compound	symmetry	case	experimental value	theory	result
O3-lithium cobaltate	-	(10-10) in-plane biaxial strain of -2%	unstrained LiCoO2 (R-3m): volume 8.04 Å³/atom (298 K, diffraction)	PET-OMAD-S+D3(BJ) (machine-learned potential)	atomic volume 7 Å³/atom
ZnSiN2	P3m1	-1% biaxial strain in the (10-10) plane	-	PBEsol	atomic volume 10 Å³/atom
CuMnVO₄	Cmcm, No. 63	-	volume 11.67 Å³/atom (293 K, diffraction)	r²SCAN+rVV10	atomic volume 11 Å³/atom
FeSiO₃ (ferrous metasilicate)	Pnma, No. 62	-	FeSiO3 (ferrosilite (orthorhombic pyroxene), Pbca): density 4.002 g/cm³ (single crystal, 298 K)	r2SCAN	density 5.23 g/cc; energy relative to competing phases 290 meV atom⁻¹; energy of cohesion 5.67 eV/atom
Fe₂O(PO₄)	I4₁md, No. 109	-	-	HSE06	theoretical Eg 1.2 eV
BaPdH₂	P4/mbm, No. 127	-	-	PBEsol	atomic volume 15 Å³/atom
TaMoN₂	Pmm2, No. 25	-	-	PET-OMat-S (machine-learned potential)	lowest zone-center optical phonon frequency (negative if imaginary) 172.3 cm^-1
FePS	P2₁/c, No. 14	start: r²SCAN	-	G0W0@r²SCAN	smallest direct quasiparticle gap from G0W0 on top of r2SCAN 1.31 eV; r2SCAN-based G0W0 direct–fundamental gap difference 0.11 eV
Ba₂BiNbO₆	I4/m, No. 87	-	-	r2SCAN	atomic volume 16 Å³/atom
K₃CrF₆	R-3, No. 148	-	-	r²SCAN+U	density 2.89 g/cc
CdTa2O6	P42/mnm	on the lattice of MgTa2O6	-	HSE06	theoretical Eg^dir 4.586 eV
CsAu (cesium auride)	Pnma, No. 62	-	-	an independent-particle absorption spectrum (r²SCAN+rVV10, shifted to HSE06's gap)	photon energy at α = 1 × 10⁴ cm⁻¹ 1.12 eV; electronic contribution to the relative permittivity at the independent-particle level 8.36; variation of the optical absorption onset with polarisation 0.62 eV; theoretical optical absorption edge minus bandgap 0.27 eV
Hg3SiF6	R-3	-	-	optB86b-vdW	net magnetization 0.0 Bohr magnetons per atom
CsTlP₂S₆	C2, No. 5	-	-	r²SCAN+rVV10	formation energy -0.6 eV/atom
hexagonal diamond Si	P63/mmc	-	Si (Fd-3m): smallest direct gap 3.4 eV (300 K)	GW (G0W0@PBE)	theoretical Eg^dir 1.639 eV
MgTi₂O₄	I4₁/a, No. 88	-	-	r²SCAN+U+rVV10	formation energy -3.1 eV/atom